First-principles data

1. Ba3Rh6ZnCd2 (C2/m): DFT-LDA (remark: doubtful: it includes the strain energy of another functional's geometry) E_f -0.1 eV atom⁻¹
2. Co4Ge6Zr (I-42m, #121): DFT (PBEsol) E_f -0.4 eV atom⁻¹
3. nickel subsulfide (R32, #155): revTPSS E_f -0.3 eV atom⁻¹; vs experiment: formation enthalpy -216 kJ/mol (298.15 K, high-temperature oxide-melt solution calorimetry)
4. SrIrSbO6 (P-31c): r2SCAN meta-GGA E_f -1.7 eV atom⁻¹
5. AuGa2 (Fm-3m, #225): HSE06 hybrid DFT E_f -0.2 eV atom⁻¹
6. C4Nb2Ti3 (C2/m, #12): r2SCAN meta-GGA E_f -0.9 eV atom⁻¹
7. MgxZn1−xSiN2 (x = 0.5) (Pna2_1, #33), random solid solution: r2SCAN meta-GGA E_f -1.2 eV atom⁻¹
8. Be2SiO4 (R-3): DFT (PBE) E_f -2.8 eV atom⁻¹; vs experiment: formation enthalpy -2117 kJ/mol (298 K)
9. Cs2Rb2CdSb2 (R-3m): r2SCAN+rVV10 E_f -0.5 eV atom⁻¹
10. S5Se3Zr4 (Cm, #8): r2SCAN+D3(BJ) E_f -1.6 eV atom⁻¹
11. AlSiY (Cmcm, #63): r2SCAN meta-GGA E_f -0.7 eV atom⁻¹
12. AuF5Rb2 (P4/mmm, #123): r2SCAN+rVV10 E_f -2.1 eV atom⁻¹
13. AgCuSr (P-6m2, #187): r2SCAN meta-GGA E_f -0.1 eV atom⁻¹
14. B4MnVW2 (Imm2, #44): r2SCAN meta-GGA E_f -0.5 eV atom⁻¹
15. Cu2Si2Yb (I4/mmm, #139): r2SCAN meta-GGA E_f -0.5 eV atom⁻¹
16. Ag3BrF5 (C2/m): r2SCAN meta-GGA E_f -1.1 eV atom⁻¹